Calculated properties

Calculations on F-43m ZnSe(100) on P-4m2 Ga2AsP(001) [zincblende (100)], fit 4 with HSE06 (remark: not checked against measurements) yield a valence band step from Ga2AsP to ZnSe of -0.40 eV and a conduction band step from Ga2AsP to ZnSe of 0.18 eV.

Calculations on LiAgF4 in C2/c with r2SCAN + spin-orbit coupling yield an energy separation of the spin-split valence bands of 0.00 meV, a valence-band linear Rashba/Dresselhaus spin-splitting coefficient of 0.00 eV Å, a conduction-electron spin splitting of 0.00 meV and a SOC-induced spin-splitting parameter α (conduction band) of 0.00 eV Å.

Calculations on Ba2HfSe4 in I4/mmm ((001)-plane biaxial strain: +0.5%) with PBEsol yield a lowest zone-centre optic mode frequency (negative when imaginary) of -28.56 cm^-1.

With vdW-DF2, we obtain for Mo3Pt2Cu3 in R32 (remark: doubtful: it includes the strain energy of another functional's geometry) an E_f of 0.20 eV atom⁻¹.

With HSE06 + spin-orbit coupling, we obtain for conduction electrons in Zn4OF6 in P42/nmc a maximum PF/τ at 300 K of 2.7 ×10¹⁰ W/(m K² s), a maximum PF/τ at 600 K of 7.5 ×10¹⁰ W/(m K² s) and a maximum PF/τ at 900 K of 13 ×10¹⁰ W/(m K² s).

Calculations on La2CoSi in R3m with r2SCAN+rVV10 yield an interlayer slip barrier per unit area of 2.31 meV/Å^2 and a sliding energy barrier (higher value if there are two interlayer gaps) of 2.31 meV/Å^2.

With r2SCAN, we obtain for Ni2ZnSn in Fm-3m (remark: metallic, and in good metals electrons carry most of the heat) a bulk modulus divided by modulus of rigidity of 3.81, a longitudinal speed of sound of 4.76 km/s, a shear wave velocity of 2.10 km/s, a Debye sound velocity vD of 2.37 km/s, a Debye temperature (ΘD) of 297 K and a minimum lattice thermal conductivity κ_min of 0.88 W m-1 K-1.

With BLYP, we obtain for SrYPt2 in Amm2 an E_f of -1.22 eV atom⁻¹.

Calculations on VPO5 in P4/nmm (P4/n before relaxation) with RPA@r2SCAN yield an energy difference ΔE with respect to the P4/nmm phase of -0.35 meV atom⁻¹.

With r2SCAN, we obtain for RbGaPH in P3m1 an incompressibility of 40 GPa.

With r2SCAN, we obtain for NbSi in P63/mmc an E_f of -0.32 eV atom⁻¹.

Calculations on LaWFe11 in Imm2 with r2SCAN yield a maximum ρλ over the transport axes of 27.1 ×10⁻¹⁶ Ω m² and a spin polarisation of the current of 21 %.

With r2SCAN, we obtain for Sc5ZrIr4 in P4/mmm an optical dielectric constant (real part, 633 nm) of -6.9 and an imaginary dielectric function ε2(633 nm) of 15.

Calculations on C7H10F6O4 in C2/c with r2SCAN+rVV10 yield a DOS effective mass md* of the conduction band of 1.7 m_0, a NC (300 K) of 5.8e+19 per cm³, an energy difference between the first and second conduction bands of 0.58 eV, a hole mass of 8.7 m_0, a hole density-of-states effective mass of 10 m_0 and a VB effective density of states at 300 K of 8.5e+20 per cm³.

Calculations on NbCoB2 in Pnma with r2SCAN yield an average volume of niobium atoms by Bader partitioning of 11.6 Å³, an average volume of cobalt atoms by Bader partitioning of 10.2 Å³ and an average volume of boron atoms by Bader partitioning of 8.3 Å³.

With r2SCAN, we obtain for Hf3Ni20B6 in Fm-3m a CIELAB lightness of 79, an a* (CIELAB colour) of -2 and a C* value in CIELAB color space of 7.

With r2SCAN, we obtain for Na2Cr3Te2Se4 in C2/m an electric field gradient Vzz at Se of -8.13 ×10²¹ V/m² and an EFG asymmetry parameter η at the Se site of 0.04.

Calculations on ordered Cd0.2Zn0.8S in I-4 with HSE06+D3 yield a cell volume per atom of 20.2 Å^3/atom.

With HSE06, we obtain for the Si 2p3/2 core level of Ni2SiO4 in Fd-3m a VBM-referenced binding energy (BE) of 99.36 eV.

Calculations on the (11-20) surface of InAl3P2Sb2 in P3m1 (8.3 Å film) with r2SCAN yield a calculated lowest direct bandgap of 1.644 eV.

Calculations on CuTiTe2 in P21/m with r2SCAN yield a DOS(EF) (with SOC) of 0.19 per eV per atom.

Calculations on Au3NbTe4 in P-43m with HSE06 yield a calculated band gap of 1.57 eV.

With r2SCAN, we obtain for SrRu2O6 in P-31m a shortest Ru–O bond length of 1.94 angstrom and a shortest Sr–O bond length of 2.53 angstrom.

In the lab, GdPt (Pnma) shows a net moment of 3.35 μB/atom (at 4.2 K, from the spontaneous magnetisation). With B3LYP, we obtain for GdPt in Pnma a total magnetic moment per atom of 3.54 μB per atom.

With r2SCAN + spin-orbit coupling, we obtain for FeCuSb2 in P-3m1 an orbital moment of Fe with magnetisation in the [0.50 1 −0.33] direction of 0.086 μ_B and an orbital contribution to the Fe magnetic moment with spins oriented along the a axis of 0.073 μ_B.

With r2SCAN+rVV10, we obtain for a SrTiO3(110)/CuAlS2(101) stack an interfacial work of separation of 1.39 J m⁻², a shortest distance across the interface of 1.77 angstrom and an interfacial dipole of -1.56 eV.

Calculations on a Ca atom occupying a La lattice site (Ca_{La}) in La2C2N4O in C2/c (1-in-8 replacement) with r2SCAN yield an a of 13.45 angstrom, a b lattice parameter of 6.246 angstrom, a unit-cell edge length c of 6.104 angstrom, an avg. dopant–NN distance (8 neighbors) of 2.637 angstrom and a lattice volume change on a per-atom basis of -0.760 %.

Calculations on SiAsS in P-1 with r2SCAN+rVV10 yield a bulk modulus divided by modulus of rigidity of 1.79, a longitudinal speed of sound of 3.62 km/s, a shear wave velocity of 2.05 km/s, a Debye sound velocity vD of 2.28 km/s, a Debye temperature (ΘD) of 238 K and a minimum lattice thermal conductivity κ_min of 0.53 W m-1 K-1.

Calculations on BaTa2Se6 in P-31m with LDA yield an E_f of -0.91 eV atom⁻¹.

Calculations on a (021)-oriented surface of La4SiO2 in Cmcm with r2SCAN (remark: perhaps lowered by a distortion) yield a surface energy per unit area of 0.69 J m⁻².

When PbO2 (P42/mnm) is measured, the density is 9.375 g/cm³ (plattnerite, given as specific gravity) and the cohesive energy is 3.3235 eV per atom (tetragonal, 0 K). Calculations on beta-PbO2 in P42/mnm with r2SCAN yield a density of 9.39 g/cm³, a decomposition energy (negative if stable) of -45 meV atom⁻¹, a cohesive energy per atom of 3.80 eV atom⁻¹ and a total density of states (TDOS) at EF of 0.04 per eV per atom.

With r2SCAN+rVV10, we obtain for SrSbO2Cl in P21/m a calculated band gap of 3.78 eV.